First-principles data

formula  space group  case  experiment  theory  remark  result
BaReO3N  P-1  -  -  hybrid DFT (HSE06)  -  calculated direct band gap 4.60 eV; calculated fundamental gap including spin–orbit effects 4.53 eV; density 6.20 g cm⁻³
BaAl3  I-4m2  pH: 7  -  a Pourbaix diagram (r2SCAN, with tabulated energies of ions and oxides)  -  aqueous decomposition free energy ΔG$_{pbx}$ at 0 V and pH 7 4.50 eV per atom; fraction of non-O, non-H atoms dissolved or released as gas at pH 7 and 0 V 25 %
KTlBr$_2$  P4/mmm  -  -  DFT (r2SCAN)  -  density 4.56 g cm⁻³; energy above the lowest-energy combination of other phases 0 meV per atom; cohesive energy (E$_{coh}$) 2.88 eV per atom
UO$_2$(SO$_4$) (uranyl sulphate)  P3$_1$  -  -  DFT (r2SCAN)  -  magnetic moment 0.00 μB per atom
SrNi  P63/mmc  double counting: fixed, kelvin: 600  -  PBEsol+DMFT at 600 K with a fixed double counting, paramagnetic  -  paramagnetic DMFT band gap 0.0 eV; correlation-induced mass enhancement calculated with DMFT 1.4; linear specific-heat coefficient γ (DMFT, per f.u.) 3.8 mJ/(mol K²); maximum persistent local moment μ$_{loc}$ (one Cartesian component, paramagnetic DMFT) 0.2 μ_B; maximum DMFT instantaneous local moment √⟨m_z²⟩ 0.91 μ_B
SrMgCd$_2$  Cmcm  -  -  DFT-PBE  -  magnetic moment 0.00 μB per atom
Ga$_3$AlP$_4$  Pmm2  neutral antisite aluminum on the phosphorus sublattice (next to 4 Ga), 32-atom supercell, elemental reference states  -  DFT-PBEsol  -  energy of formation 3.25 eV
TiMo$_2$B$_6$  R$\bar{3}$m  -  -  DFT-PBE  -  enthalpy of formation -0.58 eV per atom
zincblende zinc monoselenide  -  uniaxial strain ∥ [001]: +2%, transverse dimensions constant  unstrained ZnSe (zincblende, F-43m): band gap 2.67 eV  WC  -  calculated minimum direct energy gap 1.086 eV
Rb$_2$HfO$_3$  C2/m  -  -  r2SCAN+rVV10  -  magnetic moment 0.00 μB per atom
ZnTe (zinc telluride)  F$\bar{4}$3m  -  volume 28.08 Å³/atom (diffraction)  bond-order (force field)  -  volume 27.4 Å³ per atom
MgBeSi2N4  I-4  -  -  DFT-PBE  -  density 3.13 g cm⁻³; cohesive energy (E$_{coh}$) 5.52 eV per atom
FeF$_4$ (iron(IV) fluoride)  I4/m  -  -  r2SCAN+U+rVV10  -  magnetic moment 0.00 μB per atom
orthorhombic bismuth chromite  -  -  -  PBEsol+DMFT at 600 K  -  percentage of magnetic-ion-derived states at the poorer edge of the DMFT gap E$_g$, reported as 0 if E$_g$ is zero or set by a wide band 73 %; mean persistent Cr moment (DMFT) 2.9 μ_B
Li$_2$W$_2$O$_7$ (lithium ditungstate)  P$\bar{1}$  ε$_{biax}$ = -1% in the (001) plane  unstrained Li2W2O7 (P-1): band gap 4.03 eV (powder, UV-Vis diffuse reflectance)  HSE06@PBE  -  calculated minimum direct energy gap 5.444 eV
MoAs (molybdenum monoarsenide)  I4$_1$md  -  -  DFT-PBEsol  without LO-TO splitting  top zone-centre optical mode 294 cm-1